Tables give the first ionization energy of hydrogen (H) as 13.60 eV.

For helium (He), the first ionization energy is 24.59 eV.